r2SCAN predicts that the (10-10) surface of hexagonal PuH3 (P63/mmc) (ending in half a plane of H over PuH2) has an isotropic surface stress f (tensile positive) of 0.8 N/m. r2SCAN predicts that hexagonal Bi2 Ga1 Zr6 (P$\bar{6}$2m) has a Zr 4d orbital occupancy per atom of 3.1, a DOS-weighted average of E − E$_F$ over occupied Zr 4d states of -1.55 eV, a Ga 4s orbital occupancy per atom of 1.1, a DOS-weighted average of E − E$_F$ over occupied Ga 4s states of -6.78 eV, a Ga 4p orbital occupancy per atom of 2.5 and a DOS-weighted average of E − E$_F$ over occupied Ga 4p states of -2.10 eV. r2SCAN+rVV10 shifted to the HSE06 gap gives monoclinic Cs3 Se4 U1 (P2/c) a calculated energy difference ΔE (absorption onset minus band gap) of 0.17 eV, an E$_{onset}$ (direct absorption, α = 10/μm) of 2.49 eV, an α$_{dir}$(589 nm) of 0.77 per μm and a theoretical maximum power conversion efficiency of a 0.5 μm thick solar cell from direct absorption of 19.4 %. r2SCAN gives rhombohedral Cl18 Nb6 Sc1 Tl2 (R$\bar{3}$) a site-resolved magnetic moment (Nb) of 0.10 Bohr magnetons. r2SCAN predicts that antifluorite Be2B (Fm-3m) has a NN Be–B separation of 1.98 Å. HSE06+D3 predicts that ScNi2 (Fd-3m) has a formation enthalpy of -0.49 eV/atom. In the lab, ScNi2 (Fd-3m) shows a formation enthalpy of -129 kJ/mol (by direct synthesis calorimetry). r2SCAN with HSE06 band edges predicts that the Rh$_{i}$ defect in rhombohedral F3 Rh1 (R$\bar{3}$c) (at the chemical potential limit most favorable to the defect) has a formation energy E$_f$ of the defect with charge +1 for a Fermi level at the top of the valence band of 2.47 eV, a formation energy E$_f$ of the defect with charge 0 for a Fermi level at the top of the valence band of 4.22 eV and a formation energy E$_f$ of the defect with charge -1 for a Fermi level at the top of the valence band of 7.41 eV. HSE06 predicts that Cu4Se5S (Pmmn) has a calculated E$_{gap}$ of 0.00 eV. r2SCAN gives orthorhombic Pt3 Sc2 Si5 (Cmc2$_1$) a Sc 3d partial density of states at the Fermi level per eV per Sc atom of 0.28, a Pt 5d partial density of states at the Fermi level per eV per Pt atom of 0.056 and a Si 3p partial density of states at the Fermi level per eV per Si atom of 0.11. r2SCAN+rVV10 with HSE06 band edges gives the O$_{Br}$ defect in tetragonal Br1 O1 Pr1 (P4/nmm) (remark: 4f levels left out) an E(+1/0) - E$_{VBM}$ of 1.43 eV, an E$_{CBM}$ - E(+1/0) of 4.10 eV, an E(0/-1) - E$_{VBM}$ of 2.08 eV and an E$_{CBM}$ - E(0/-1) of 3.45 eV. r2SCAN predicts that cubic Laves phase SrRh$_2$ has a shear modulus μ of 41.1 GPa, a modulus of elasticity of 110 GPa, a Poisson's ratio (μ) of 0.34, a density of 8.56 g/cc, an incompressibility K of 118 GPa and a universal anisotropy index A^U of 0.03. Experimentally, it has a density of 8.605 g/cm³ (Cu2Mg type (C15)). r2SCAN predicts that monoclinic Ag3 Ca3 Pd1 (C2/m) has a density of states at the Fermi energy of 0.39 per eV per atom. r2SCAN predicts that tetragonal Ag1 Al2 Cu2 (P4/mbm) has a resistivity × MFP, worst axis of 16.1 ×10⁻¹⁶ Ω m². PBEsol gives the (11-20) surface of BaLaTe2 (R-3m) (4.6 Å film) a calculated E$_{gap}$ of 0.00 eV. r2SCAN predicts that the dilute B$_{Si}$ defect in ThCr2Si2-type SmIr$_2$Si$_2$ has a dissolution energy at saturation of 0.51 eV and a ΔV of -4.7 Å³ per solute atom. r2SCAN gives rhombohedral Li1 Na3 Pu3 S8 (R$\bar{3}$m) a distance to the convex hull of 68 meV atom⁻¹, an atomisation energy per atom of 4.20 eV/atom, a density of 4.97 g/cc and a ΔE$_f$ with SOC of -1.671 eV/atom.